First-principles data

ZrCr2 (Cmcm) | PBEsol+DMFT at 600 K with a fixed double counting, paramagnetic | paramagnetic DMFT band gap 0.0 eV | DMFT mass enhancement 1.43 | coefficient of the T-linear electronic heat capacity per formula unit in DMFT 8.9 mJ/(mol K²) | DMFT instantaneous local magnetic moment 2.249 μ_B | DMFT local moment m_loc on long timescales 0.44 μ_B
Ga3Al4N7 (C2/m), lead atom occupying an aluminum lattice site (site 2 of 2), substituted fraction x = 1/16 | HSE (remark: doubtful: it includes the strain energy of another functional's geometry) | substitution energy 8.92 eV
Zr2B3 (Cmcm) | r²SCAN | calculated energy band gap 0.00 eV
Cu2AsS3 (Cmc2_1) | r²SCAN | mean imaginary part of the interband dielectric function from 800 to 2500 nm 6.9
TeSO4 (Cc) | r²SCAN | high-frequency dielectric constant ε∞ 3.96 | ionic contribution to the dielectric constant 12.5 | optical index n 1.99 | birefringence Δn 0.265 | normal-incidence reflectivity from ε∞ 0.109 | electronic part of the polarisability (αel) 10.7 Å³ per formula unit
B2 ErMg (111)/hexagonal AcCl3 (10-10) | r2SCAN+rVV10 with HSE06 band edges (remark: this method failed a lab check: a barrier's change between two metals on one substrate; 4f levels left out) | ΦBn 0.755 eV | ΦBp 5.52 eV
NaLaW2O8 (I-4) | r²SCAN | electron DOS effective mass 2.1 m₀ | electron effective density of states (Nc) at 300 K 7.4e+19 cm^-3 | splitting between the lowest and second-lowest conduction bands 0.22 eV | mh 3.9 m₀ | valence-band density-of-states effective mass 8.0 m₀ | hole effective density of states (Nv) at 300 K 5.7e+20 cm^-3
RbKAu4P2 (I-4m2) | r2SCAN+rVV10 | enthalpy of formation -0.35 eV atom⁻¹
Au4Al (I4/m) | r²SCAN | mean imaginary part of the interband dielectric function from 800 to 2500 nm 33
MoB (I4_1/amd) | r²SCAN | volume 10.3 A^3/atom [expt.: volume 10.23 Å³/atom (diffraction)]
ordered Ca2Ge0.5Si0.5 (R-3m) | r²SCAN | Ca root mean square displacement (1D RMSD) at 0 K 0.055 Å | Ge root mean square displacement (1D RMSD) at 0 K 0.045 Å | Si root mean square displacement (1D RMSD) at 0 K 0.056 Å
Ba2SnPbRh2Ge4 (Amm2) | BEEF-vdW | volume 24.4 A^3/atom
Fe2MoO4 (C2/m) | r2SCAN+U | elastic stiffness C46 1.0 GPa
La2AgSi3 (Imm2) | r²SCAN | shear modulus 53.0 GPa | modulus of elasticity in tension 132 GPa | Poisson's ratio ν 0.24 | density ρ 5.77 g/cm^3 | B 84.3 GPa | universal anisotropy 0.34
NaMo(SO4)2 (P-3) | r2SCAN+U | total magnetic moment per atom 0.25 μB per atom
Fe11InO16 (Cmcm) | r2SCAN+U | Bader volume averaged over Fe sites 8.6 Å3 | Bader volume averaged over In sites 13.9 Å3 | Bader volume averaged over O sites 12.5 Å3
LiMg4Os2H13 (P6_3/mmc), (10-10) surface, top layer a half-occupied layer of Mg4H6, then 4 H | r²SCAN | Δz of surface Mg (positive away from the slab center) -0.32 Å
Au4ZnGa2 (R-3m) | r²SCAN | unscreened Drude plasma frequency ħω_p 7.86 eV | lowest bare plasma energy over all polarisations 7.42 eV | energy of the lowest-lying plasmon 11.10 eV | Q_LSP (−ε′/ε″) at 633 nm 0.85 | solar-weighted absorptance of an optically thick sample 21 % | T_vis of a 10 nm film 23 %
CaMg8Cu4 (I4/mmm) | r²SCAN | electric field gradient Vzz at Ca -0.22 ×10²¹ V/m² | Ca quadrupolar asymmetry parameter ηQ 0.00 | magnitude of the Ca quadrupole coupling constant 0.221 MHz | highest-frequency Ca NQR line 0.047 MHz | electric field gradient Vzz at Cu -2.07 ×10²¹ V/m² | Cu quadrupolar asymmetry parameter ηQ 0.49
MgAuF5 (P-1) | r²SCAN | bulk modulus K 38 GPa
La8CoNiIr2 (Cmmm) | r²SCAN | electric field gradient Vzz at Co -7.99 ×10²¹ V/m² | Co quadrupolar asymmetry parameter ηQ 0.24 | magnitude of the Co quadrupole coupling constant 81.2 MHz | highest-frequency Co NQR line 17.3 MHz | electric field gradient Vzz at Ni -6.83 ×10²¹ V/m² | Ni quadrupolar asymmetry parameter ηQ 0.60
SrGaAsO (P6_3mc) | r²SCAN | Sr root mean square displacement (1D RMSD) at 298 K 0.095 Å | Ga root mean square displacement (1D RMSD) at 298 K 0.089 Å | As root mean square displacement (1D RMSD) at 298 K 0.087 Å | O root mean square displacement (1D RMSD) at 298 K 0.096 Å
SbS2 (C2/m) | HSE06 + SOC | intrinsic σ/τ at 900 K 0.0038 ×10¹⁸ per Ω m s
P63/mmc MnTe(10-10) on I41/amd ZrSiO4(100) | r2SCAN+rVV10 with HSE06 band edges | barrier height for holes going from MnTe to ZrSiO4 4.37 eV | barrier height for electrons going from ZrSiO4 to MnTe -1.05 eV